tetragonal BaSrMg$_2$Si$_2$ (P4mm) / r2SCAN / a: 4.592 Å / unit-cell edge length c: 7.723 Å / density ρ: 3.362 g/cm^3 / average distance from each atom to its closest neighbor: 2.998 Å / minimum distance from Si to its nearest neighbors: 2.795 Å / longest Si bond length in the first coordination shell: 2.811 Å
Ba2ZnO3 (Immm), -1% uniaxial strain along [100] / HSE06 / a: 3.686 Å / b-axis lattice constant: 4.283 Å / unit-cell edge length c: 13.26 Å / density ρ: 6.155 g/cm^3 / average distance from each atom to its closest neighbor: 2.237 Å / minimum distance from Ba to its nearest neighbors: 2.686 Å
tetragonal ordered Ta$_{0.5}$Nb$_{2.5}$Ru (I4/mmm) / PBEsol / a: 4.526 Å / unit-cell edge length c: 12.88 Å / density ρ: 10.67 g/cm^3 / average distance from each atom to its closest neighbor: 2.766 Å
triclinic C$_{24}$H$_{56}$BiI$_9$N$_4$ (P-1) / HSE06 (remark: doubtful: the cell may not be fully relaxed) / a: 8.773 Å / unit-cell edge length c: 14.54 Å; vs experiment: a = 8.535, b = 10.204, c = 14.076 Å (290 K, X-ray diffraction, on the paper's own axes)
Fe2Mn (C2/m), +1.5% uniaxial strain along [010] / PBEsol / a: 7.663 Å / b-axis lattice constant: 3.496 Å / unit-cell edge length c: 2.437 Å / density ρ: 8.864 g/cm^3 / average distance from each atom to its closest neighbor: 2.418 Å / minimum distance from Mn to its nearest neighbors: 2.428 Å
Ba3MgSb2O9 (P63/mmc) / PBE0 / a: 5.850 Å / unit-cell edge length c: 14.447 Å; vs experiment: a = 5.844, c = 14.409 Å (diffraction)
monoclinic Hf$_2$TiPt$_2$Ni$_2$As$_4$ (Pm) / r2SCAN / a: 6.411 Å / b-axis lattice constant: 3.828 Å / unit-cell edge length c: 7.389 Å
Ti2ZrSe5Te (P3m1), +3% biaxial strain in the (0001) plane / r2SCAN+rVV10 / a: 3.785 Å / unit-cell edge length c: 18.36 Å / density ρ: 5.173 g/cm^3 / average distance from each atom to its closest neighbor: 2.648 Å / minimum distance from Se to its nearest neighbors: 2.558 Å / longest Se bond length in the first coordination shell: 2.695 Å
cubic Zr$_2$MoCu (Fm-3m) / r2SCAN / a: 6.596 Å
rhombohedral CdAl$_4$P$_4$Se (R3m), S at the Se position (S$_\text{Se}$), on 1 of 4 sublattice sites / r2SCAN / a: 3.918 Å / unit-cell edge length c: 48.96 Å / mean distance between the dopant and its 4 nearest neighbours: 2.484 Å / relative change in mean atomic volume: -0.632 %
α-beryllium sulphate / r2SCAN+D4 / a: 4.441 Å / unit-cell edge length c: 6.906 Å; vs experiment: a = 4.493, c = 6.894 Å (tetragonal)
Al7P3As4 (Cm) / HSE06 / a: 13.10 Å / b-axis lattice constant: 3.950 Å / unit-cell edge length c: 11.85 Å / β (conventional cell): 95.77 deg
orthorhombic BaLaCuS$_2$Se (Cmcm), (100)-plane biaxial strain: -1.5% / r2SCAN / a: 4.220 Å / b-axis lattice constant: 13.57 Å / unit-cell edge length c: 10.95 Å / density ρ: 5.117 g/cm^3 / average distance from each atom to its closest neighbor: 2.605 Å / minimum distance from La to its nearest neighbors: 2.891 Å
gamma(H)-Bi$_2$MoO$_6$ / LDA / a: 16.858 Å / b-axis lattice constant: 22.114 Å / unit-cell edge length c: 5.486 Å / β angle: 90.34 deg
triclinic HfS$_2$Br$_2$ (P-1) / HSE06+D3 / a: 6.700 Å / b-axis lattice constant: 6.846 Å / unit-cell edge length c: 7.380 Å / density ρ: 5.023 g/cm^3 / average distance from each atom to its closest neighbor: 2.405 Å / mean interatomic distance between bromine and its 2 nearest neighbouring atoms: 2.732 Å
cubic LiI (lithium iodide) (Fm-3m) / LDA / a: 5.807 Å; vs experiment: a = 6.012 Å (300 K)
orthorhombic YScN$_2$ (Cmmm) / r2SCAN / a: 4.724 Å / b-axis lattice constant: 14.07 Å / unit-cell edge length c: 4.724 Å / density ρ: 5.136 g/cm^3 / average distance from each atom to its closest neighbor: 2.294 Å
trigonal HfMo$_3$Se$_2$Te$_6$ (P3m1) / r2SCAN+rVV10 / a: 3.569 Å / unit-cell edge length c: 27.79 Å / density ρ: 7.528 g/cm^3 / average distance from each atom to its closest neighbor: 2.699 Å
Ruddlesden-Popper barium orthostannate / HSE06 / a: 4.155 Å / unit-cell edge length c: 13.26 Å / density ρ: 6.636 g/cm^3 / average distance from each atom to its closest neighbor: 2.229 Å / minimum distance from Sn to its nearest neighbors: 2.061 Å / longest Sn bond length in the first coordination shell: 2.078 Å; vs experiment: a = 4.143 Å (neutron powder diffraction); Ba2SnO4 (I4/mmm): density = 6.4 g/cm³ (nanostructure, experimental, nanocrystalline powder, hydrostatic in toluene)
rhombohedral V$_2$GaC (R3m) / PBEsol / a: 2.895 Å / unit-cell edge length c: 19.29 Å / density ρ: 6.532 g/cm^3 / average distance from each atom to its closest neighbor: 2.173 Å / closest atom–atom distance: 2.002 Å; vs experiment: V2GaC (P63/mmc): density = 6.39 g/cm³ (theoretical density from lattice parameters)
ReB2-type tungsten diboride (P6$_3$/mmc), S at the B position (S$_\text{B}$), on 1 of 16 sublattice sites / r2SCAN / a: 2.951 Å / unit-cell edge length c: 7.765 Å / mean distance between the dopant and its 3 nearest neighbours: 1.989 Å / relative change in mean atomic volume: 2.208 %
hexagonal UReB$_3$ (P6$_3$/mmc), [11-20] axis strained uniaxially by +0.8% / r2SCAN / a: 5.066 Å / unit-cell edge length c: 5.089 Å / density ρ: 13.35 g/cm^3 / average distance from each atom to its closest neighbor: 2.012 Å / minimum distance from B to its nearest neighbors: 1.726 Å / longest B bond length in the first coordination shell: 1.731 Å; vs experiment: unstrained UReB3 (P63/mmc): a = 5.083, c = 5.095 Å (diffraction)
orthorhombic tridymite (silicon dioxide) (C222$_1$) / PBEsol / a: 5.004 Å / b-axis lattice constant: 8.867 Å / unit-cell edge length c: 8.329 Å / density ρ: 2.160 g/cm^3 / average distance from each atom to its closest neighbor: 1.615 Å / minimum distance from Si to its nearest neighbors: 1.610 Å; vs experiment: a = 5.034, b = 8.755, c = 8.212 Å (diffraction, on the paper's own axes), density = 2.26 g/cm³ (α-tridymite)
orthorhombic PdNiPtSi$_2$ (Pmc2$_1$) / r2SCAN / a: 2.898 Å / b-axis lattice constant: 6.833 Å / unit-cell edge length c: 6.687 Å / density ρ: 10.44 g/cm^3 / average distance from each atom to its closest neighbor: 2.403 Å / minimum distance from Si to its nearest neighbors: 2.384 Å